DFT results

| formula | space group | system | measured | functional | mean atomic volume [Å³ per atom] |
|---|---|---|---|---|---|
| TiGeO4 | I-4m2 | biaxial ε∥ = -2%, (001) plane | - | HSE06 | 10.7 |
| Ca4RhBi | C2/c | - | - | r2SCAN | 31.1 |
| ZnCdTe2 | P-4m2 | superlattice with a 3 + 3 repeat | - | PET-OMat-S (machine-learned potential) | 32.8 |
| In2CrSe4 | Imma | - | - | r²SCAN+rVV10 | 25.0 |
| ZnSiSe | P3m1 | - | - | HSE06 | 18.5 |
| GaB4P4Sb | I-4 | - | - | r2SCAN | 14.3 |
| VW3Pd2 | P4mm | - | - | PET-OMat-S (machine-learned potential) | 15.4 |
| Sn0.5Ti0.5O2 | P4_2/mnm | random solid solution | - | r2SCAN | 11.3 |
| AuPd3 | Cmmm | at 6 GPa | - | r2SCAN | 15.1 |
| L12 Fe3Ga | Pm-3m | biaxial ε∥ = -1%, (001) plane | unstrained Fe3Ga (Pm-3m): volume = 12.45 Å³/atom (diffraction) | PET-OMat-S (machine-learned potential) | 12.1 |
| CaPdAgSi2 | I-4m2 | - | - | PET-OMat-S (machine-learned potential) | 18.5 |
| MgZn4S3Te2 | R3m | - | - | r2SCAN | 23.7 |